Simulation summary

## WVMgB₆ (No. 160)
DFT (PBE) results
formation energy from the elements: -0.4 eV per atom

## PtBe2Al (I4/mmm)
r2SCAN meta-GGA results
formation energy from the elements: -0.5 eV per atom

## γ-Rh₂SrAs₂
r2SCAN meta-GGA results
formation energy from the elements: -0.9 eV per atom

## zircon-type LaPO₄
r2SCAN meta-GGA results
formation energy from the elements: -3.3 eV per atom
experiment: LaPO4 (monoclinic, P21/c): formation enthalpy = -1912.5 kJ/mol (298 K)

## NaLaS2 (R3m)
r2SCAN+rVV10 results
formation energy from the elements: -2.1 eV per atom

## aravaipaite (Pb₃AlF₉·H₂O) (No. 2)
r2SCAN+rVV10 results
formation energy from the elements: -2.7 eV per atom

## AgLa₂SBr₅ (No. 6)
r2SCAN meta-GGA results
formation energy from the elements: -1.9 eV per atom

## Hf2Rh (I4/mcm)
r2SCAN+rVV10 results
formation energy from the elements: -0.6 eV per atom
experiment: Hf2Rh (Fd-3m): formation enthalpy = -201 kJ/mol

## LiNi3O4 (Cmmm)
r2SCAN+U results
formation energy from the elements: -1.4 eV per atom

## AlCdCl₄ (No. 148)
r2SCAN+D4 results
formation energy from the elements: -1.6 eV per atom

## MoCd₂MgO₆ (No. 146)
r2SCAN meta-GGA results
formation energy from the elements: -1.9 eV per atom

## Zr₅Ge₃C (No. 193)
r2SCAN meta-GGA results
formation energy from the elements: -1.0 eV per atom

## SnIrSb (No. 10)
r2SCAN meta-GGA results
formation energy from the elements: -0.2 eV per atom

## AgLi₂CsPo₂ (No. 12)
r2SCAN+rVV10 results
formation energy from the elements: -0.8 eV per atom

## Prussian blue analogue CdPdC₆N₆
r2SCAN meta-GGA results
formation energy from the elements: 0.5 eV per atom

## B2 RuSc
r2SCAN meta-GGA results
formation energy from the elements: -0.6 eV per atom
experiment: formation enthalpy = -89 kJ/mol (powder, direct synthesis calorimetry)

## Nb₂MoN₃ (No. 187)
DFT (PBEsol) results
formation energy from the elements: -1.0 eV per atom

## Bi2OCl2F2 (C2/m)
r2SCAN meta-GGA results
formation energy from the elements: -1.8 eV per atom

## BeBC (P-3m1)
r2SCAN meta-GGA results
formation energy from the elements: 0.1 eV per atom

## Mg₂CaP₂ (No. 164)
PET-OMat-S (machine-learned potential) results
formation energy from the elements: -1.0 eV per atom

## NiCuO₂ (No. 15)
r2SCAN meta-GGA results
formation energy from the elements: -0.9 eV per atom

## antiperovskite InTi₃C
DFT (PBE) results
formation energy from the elements: -0.6 eV per atom

## K₅Cs₃O₄ (No. 8), non-spin-polarized
r2SCAN meta-GGA results
formation energy from the elements: -1.1 eV per atom

## BeCu₄Ca (No. 187)
r2SCAN meta-GGA results
formation energy from the elements: -0.1 eV per atom